At the r2SCAN+rVV10 level, TlAgTe (Pnma) shows an atomic volume of 27.7 Å³/atom. In experiments on it, the volume is 27.63 Å³/atom (diffraction).
According to r²SCAN, monoclinic scandium titanium silicide Sc2Ti3Si4 (P21/c, monoclinic) has an atomic volume of 16.4 Å³/atom.
At the PBEsol level, triclinic titanium aluminum oxide TiAl7O12 (P1, triclinic) shows an atomic volume of 8.6 Å³/atom.
At the HISS level, monoclinic PbC2Si5 (Cm, monoclinic) shows an atomic volume of 15.6 Å³/atom.